Computed values

r²SCAN gives the calcium nickel silicide CaNi2Si3 (No. 63) a volume of 14.7 Å^3/atom.
PBEsol gives Ni2 O1 Se1 (No. 69) a volume of 13.4 Å^3/atom.
r²SCAN gives ordered Ca2LaAl0.5In0.5O (No. 139) a volume of 23.9 Å^3/atom.
PBEsol predicts that ordered Ga0.75Al0.25Sb (No. 6) has a volume of 28.7 Å^3/atom.
r²SCAN predicts that TaRuAl intermetallic (No. 189) has a volume of 15.5 Å^3/atom.
In experiments on C10H2I2O2S2 (P21/c) at ambient pressure, the volume is 16.37 Å³/atom (93 K, diffraction). HSE06+D3(BJ) predicts that C10H2I2O2S2 (No. 14) (at 3 GPa) has a volume of 13.8 Å^3/atom.
Experimentally, B3 Cs1 Ge1 O7 (Pna21) has a volume of 13.69 Å³/atom (293 K, diffraction). HSE06+D3 predicts that B3 Cs1 Ge1 O7 (No. 33) has a volume of 13.5 Å^3/atom.
TM gives As2 Ba3 N8 O6 P4 (No. 2) a volume of 13.5 Å^3/atom.
In experiments on unstrained GeO2 (P42/mnm), the volume is 9.22 Å³/atom (diffraction). LDA predicts that rutile germania (+2% uniaxial strain along [110]) has a volume of 9.3 Å^3/atom.
r²SCAN predicts that the yttrium rhodium phosphide Y2RhP (No. 38) has a volume of 21.0 Å^3/atom.
r²SCAN gives Sc6Fe2Cu intermetallic (No. 71) a volume of 19.7 Å^3/atom.
PBEsol predicts that ordered Mg0.2Cd0.8O (No. 87) has a volume of 12.3 Å^3/atom.
r²SCAN gives Ti6VGa5 intermetallic (No. 10) a volume of 15.6 Å^3/atom.
HSEsol predicts that the hafnium zirconium niobium nitride HfZrNbN2 (No. 160) has a volume of 13.1 Å^3/atom.
PET-MAD-S 1.6 (machine-learned potential) gives La3 Lu1 S3 Se3 Y2 (No. 8) a volume of 24.5 Å^3/atom.
r²SCAN gives Na12Li3CuMg4Mo12O48 (R-3) a volume of 12.9 Å^3/atom.
In experiments on PrTi2Al20 (Fd-3m), the volume is 17.35 Å³/atom (298 K, diffraction). r²SCAN gives PrTi2Al20 (Fd-3m) a volume of 17.0 Å^3/atom.
PBEsol predicts that Ni3In intermetallic (No. 194) (at 16 GPa) has a volume of 11.6 Å^3/atom.
r²SCAN predicts that La3Cu2Al3 intermetallic (No. 63) has a volume of 23.0 Å^3/atom.
Experimentally, CuAlS2 (I-42d) has a volume of 18.38 Å³/atom (diffraction). PBEsol gives chalcopyrite copper aluminum sulfide (No. 122) a volume of 18.0 Å^3/atom.
r²SCAN gives Pd2CuSn (Fm-3m) a volume of 15.4 Å^3/atom.
r²SCAN gives MnFeRuAl (F-43m) a volume of 12.9 Å^3/atom.
Tersoff (force field) gives Ge7Si (Cm) a volume of 22.3 Å^3/atom.
r²SCAN gives La2Ir2Zn intermetallic (No. 71) a volume of 22.0 Å^3/atom.